First-principles data

We ran a calculation of effective masses (r²SCAN on HSE06's structure, without spin-orbit coupling) on indium orthophosphate (No. 141) and found that its mean hole mass is 3.52 mₑ, its density-of-states mass of the electrons is 0.37 mₑ, its electron mass in the lightest direction is 0.35 mₑ, its electron mass in the heaviest direction is 0.39 mₑ, its electrons' distance to the next band at their edge is 1.84 eV and its density-of-states mass of the holes is 5.41 mₑ.
We ran r2SCAN on NaTe3 (P-3c1) (species: O2, start: crystal) and found that its energy given off on taking up O2 is 3.98 eV per molecule and its mass that the first step takes up as O2 is 5.9 %.
We ran PBEsol on Al2SbP (R-3m) and found that its elastic Debye temperature is 304.7 K.
We ran PBEsol on W2NbCN2 (Pm) and found that its energy of formation is -0.51 eV per atom.
We ran r2SCAN on NbRh2B2 (No. 127) and found that its root-mean-square Fermi velocity is 3.71 10⁵ m/s.
When In2O3: In2O3 with 2 F and 1 H added, in charge state −1, structure 367c77 is calculated with PBEsol, the energy from the start is 0.31 eV.
We ran PBE on CaIr2Si2 (No. 139) and found that its net moment is 0.00 μB per atom.
We ran PET-OMat-S (machine-learned potential) on antiperovskite Sc3InC (No. 221) and found that its energy of formation is -0.70 eV per atom.
We ran PBEsol on CaPd2Si2 (No. 139) (keeping the SrPd2Si2 lattice) and found that its calculated band gap is 0.00 eV.
We ran LDA on tin difluoride (001) (No. 92) (10.6-Å-thick slab) (remark: doubtful: it includes the strain energy of another functional's geometry) and found that its surface energy is 0.36 J/m².
We ran PBE on Co5Si2B (No. 140) and found that its largest atomic moment is 1.13 μB, its magnetisation is 0.52 T, its size of the spin polarisation at Fermi level is 56 % and its lead of parallel spins over the best other order is 9 meV per magnetic atom.
We ran PBE on the (100) surface of rock-salt TiC (Fm-3m) and found that its surface energy is 1.63 J/m². As measured, TiC (Fm-3m) has a mean surface energy of 1.19 J/m² (polycrystal).
We ran r2SCAN on beta-divanadium hydride (No. 12) and found that its highest vibration at Γ, without the longitudinal shift is 1904 cm⁻¹, its lowest optical vibration is 242 cm⁻¹ and its frequency of H in step with its own copies is 1129 cm⁻¹.
We ran PBEsol on antifluorite dirubidium selenide (No. 225) (-1.5% equibiaxial strain in (001)) (remark: doubtful) and found that its hole mass (harmonic mean over directions) is 2.218 m_e.
We ran PBEsol on LaRuC (No. 129) and found that its resistivity times mean free path, ρλ (in the basal plane) is 12.97 10⁻¹⁶ Ω m², its resistivity times mean free path, ρλ (along c) is 11.83 10⁻¹⁶ Ω m², its Poisson's ratio (Hill average) is 0.270, its longitudinal speed of sound in a polycrystal is 3.845 km/s, its transverse speed of sound in a polycrystal is 2.159 km/s and its elastic Debye temperature is 268.9 K.
We ran r2SCAN on Sr5Cu2F12 (No. 139) and found that its electronic permittivity by r2SCAN is 2.59.
We ran r²SCAN+rVV10 on Rb2AgBiI6 (No. 147) and found that its density is 5.00 g/cm³, its energy above competing phases is 23 meV/atom and its cohesive energy is 2.55 eV/atom.
When Ti7N3 (No. 166) is calculated with r2SCAN, the density is 4.86 g/cm³, the energy above competing phases is 47 meV/atom, the cohesive energy is 5.98 eV/atom and the states at Fermi level is 0.84 per eV per atom.
When TaWSb2 (No. 115) (ISPIN = 1) is calculated with r2SCAN, the density is 8.67 g/cm³, the cohesive energy is 3.79 eV/atom and the states at Fermi level is 2.09 per eV per atom.
We ran PBEsol on Pb4Zr2Sb2O13 (No. 44) (uniaxial strain ε = -1.2% along [100]) and found that its energy relative to the unstrained cell is 1.375 meV/atom and its uniaxial stress, positive in tension is -2.331 GPa.
We ran r2SCAN on antiperovskite potassium auride oxide (-1.5% equibiaxial strain in (001)) and found that its density is 3.933 g/cm³, its mean distance to the nearest neighbour is 2.799 Å, its shortest distance from K to its first shell of neighbours is 2.575 Å, its longest distance from K to its first shell of neighbours is 2.629 Å and its strain normal to the (001) plane is 0.553 %.
We ran r²SCAN+rVV10 on sodium phosphorodithioate (No. 29) and found that its energy of formation is -1.75 eV per atom.
When Tl2Se (R-3m) is calculated with r2SCAN, the energy of formation is -0.44 eV per atom. In the lab, Tl2Se (phase not stated) shows a formation enthalpy of -94.1 kJ/mol (298.15 K).
We ran PBE on Be2MnF6 (I-42m) and found that its volume is 22.6 Å³ per atom.
We ran r²SCAN+rVV10 on MnUOTe (No. 129) and found that its energy of formation is -1.73 eV per atom.
We ran PBEsol on Ti2Co (No. 140) and found that its net moment is 0.00 μB per atom.
When CsYMgTe3 (Cmcm) is calculated with r2SCAN, the net moment is 0.00 μB per atom.
When Mn4FeCo2 (No. 129) is calculated with r2SCAN, the lead of parallel spins over the best other order is -143 meV per magnetic atom.
When Mo2CSi (No. 25) is calculated with PBEsol, the Poisson's ratio (Hill average) is 0.331, the longitudinal speed of sound in a polycrystal is 7.043 km/s, the transverse speed of sound in a polycrystal is 3.537 km/s and the elastic Debye temperature is 507.4 K.
We ran PBEsol on metallic silver and found that its Poisson's ratio (Hill average) is 0.364, its longitudinal speed of sound in a polycrystal is 3.914 km/s, its transverse speed of sound in a polycrystal is 1.810 km/s and its elastic Debye temperature is 237.7 K. In the lab, it shows a Poisson's ratio of 0.367 (293 K, isotropic aggregate), a longitudinal speed of sound of 3.65 km/s (isotropic), a transverse speed of sound of 1.61 km/s (polycrystal, 295 K) and a Debye temperature of 214 K (from elastic constants, from experimental elastic constants).
When NaH (Fm-3m) (at 12 GPa) is calculated with PBE0@PBE, the calculated band gap is 6.18 eV.
When BiSbTe2S (No. 160) is calculated with optB86b-vdW, the net moment is 0.00 μB per atom.